r²SCAN predicts that Ti2Rh5ZnB2 [P4/mbm, No. 127] has a shortest Rh–B bond length of 2.14 angstrom, a shortest Rh–Zn bond length of 2.56 angstrom and a shortest Ti–B bond length of 2.56 angstrom.
r²SCAN predicts that ZrPd5 [C2/m, No. 12] has a Zr-site V_zz of 2.80 ×10²¹ V/m², a Zr quadrupolar asymmetry parameter η_Q of 0.29, a modulus of the zirconium nuclear quadrupole coupling e²Qq/h of 11.9 MHz and a highest Zr NQR frequency of 3.52 MHz.
r²SCAN predicts that V2AlC [R3m, No. 160] has an Al-site V_zz of -3.35 ×10²¹ V/m², an Al quadrupolar asymmetry parameter η_Q of 0.00, a modulus of the aluminum nuclear quadrupole coupling e²Qq/h of 11.9 MHz, a highest Al NQR frequency of 3.56 MHz, a C-site V_zz of 0.27 ×10²¹ V/m² and a C quadrupolar asymmetry parameter η_Q of 0.00.
vdW-DF3-opt1 gives Sr2PtH4 [I4/mmm, No. 139] ((001) in-plane biaxial strain of -2%) an average volume per atom of 13.7 Å^3/atom.
r2SCAN and r2SCAN+rVV10 predicts that Cs4Sb2O5 [Cm] has a maximum polar LO phonon wavenumber of 727 cm^-1.
r²SCAN predicts that Fe2WSi [P4/mmm, No. 123] has a DOS at E_F with SOC of 0.25 per eV per atom and an E_coh (SOC) of 5.40 eV per atom.
r²SCAN predicts that TiZn12 [I4/mmm, No. 139] has a plasma frequency of 3.64 eV, a root-mean-square Fermi velocity of 5.76 ×10⁵ m/s, a ρλ of 23.8 ×10⁻¹⁶ Ω m², a lowest Drude plasma frequency of 3.14 eV, a maximum plasma frequency of 4.48 eV and a best-axis ρλ of 17.4 ×10⁻¹⁶ Ω m².
r2SCAN+rVV10 with HSE06 band edges predicts that hydrogen in an interstitial position (H_i) in ordered GeSe0.875S0.125 [P-1, No. 2] (under the most favorable growth conditions for the defect) has a defect formation energy ΔH_D,q (q = +1, E_F = E_V) of 0.85 eV and a defect formation energy ΔH_D,q (q = -1, E_F = E_V) of 2.33 eV.
r²SCAN gives Hg4ZnSe2Te3 [R3m, No. 160] (shear strain of +3% between the [0001] and [1-100] directions) a calculated band gap of 0.00 eV.
r²SCAN predicts that the (111) surface plane of LaNi2Al3 [Cmcm, No. 63] (top layer NiAl2, then Al) has an isotropic surface stress f (tensile positive) of 1.6 N/m.
AM05 gives Ca2Ir4ZnSi3 [P-4m2] a calculated band gap of 0.00 eV.
r2SCAN+rVV10 shifted to the HSE06 gap gives C4H4CdN6S4 [C2/c, No. 15] a refractive index n (λ → ∞) of 2.00, a high-frequency dielectric constant ε_∞ of 4.01, a real part of the complex refractive index at 589 nm of 2.08, a long-wavelength birefringence of 0.479, a Δn(589 nm) of 0.561 and a V-number of 17.
HSE gives CdAlAsSe [R3m] a calculated lowest direct bandgap of 1.94 eV and a mass per unit volume of 4.78 g/cm^3.
HSE predicts that a random solid solution of Cu2ZnSiSe1.5S2.5 [Pmn2_1, No. 31] has an E_c(k ≈ (0, 0, 0.4)) − E_VBM of 2.59 eV.
r2SCAN+U predicts that FrCoTiOF5 [Imma, No. 74] has a Néel temperature of 10 K, a T_MF of 40 K, a Weiss temperature of -39 K, a width of the magnon spectrum of 6.8 meV, a largest spin-wave velocity of 3.9 km/s and a minimum spin-wave velocity of 0.64 km/s.
r2SCAN+rVV10 predicts that CaInAs [P4/nmm, No. 129] has a σ_abs/V for a small spherical nanoparticle in water at λ = 400–700 nm of 18 μm²/μm³ and a σ_abs/V for a small spherical nanoparticle in water at λ = 700–1350 nm of 9.8 μm²/μm³.
r²SCAN predicts that Ca3Ga2N4 [C2/c, No. 15] has a mass per unit volume of 4.27 g/cm^3, an energy relative to the most stable decomposition products of -37 meV atom⁻¹ and an E_coh of 4.38 eV per atom. In the lab, it shows a density of 4.211 g/cm³ (α, monoclinic, X-ray density).
r2SCAN+rVV10 gives amorphous Si68Al21B11 oxide (remark: a learned potential made the glass) a specific heat capacity in the harmonic approximation at 500 K of 0.998 J/g·K and a specific heat capacity in the harmonic approximation at 600 K of 1.06 J/g·K.
WC gives Rh5Pt [Cmmm] an average DOS within approximately ±0.2 eV of the Fermi level of 1.458 states/eV per atom.
r²SCAN gives Bi12GeO20 [I23, No. 197] a calculated band gap of 2.93 eV. Experiment gives it a band gap of 3.25 eV (optical).
r2SCAN+rVV10 gives amorphous Ta90Ti10 oxide (remark: a learned potential made the glass) a specific heat capacity in the harmonic approximation at 500 K of 0.366 J/g·K and a specific heat capacity in the harmonic approximation at 600 K of 0.379 J/g·K.
r²SCAN predicts that V2MoZn [P4/mmm, No. 123] has a L* of 82, a CIELAB a* of 0.00, a b* coordinate in CIELAB colour space of 5 and a CIELAB chroma C* of 5.
r²SCAN predicts that ScHf2Pd3 [Imma, No. 74] has a real relative permittivity (n² − k²) at 633 nm of -5.1 and an absorptive part ε_2 of the complex permittivity for 633 nm light of 8.8.
r2SCAN+rVV10 predicts that Cs2CaI3Br [Immm, No. 71] has a calculated band gap of 4.50 eV.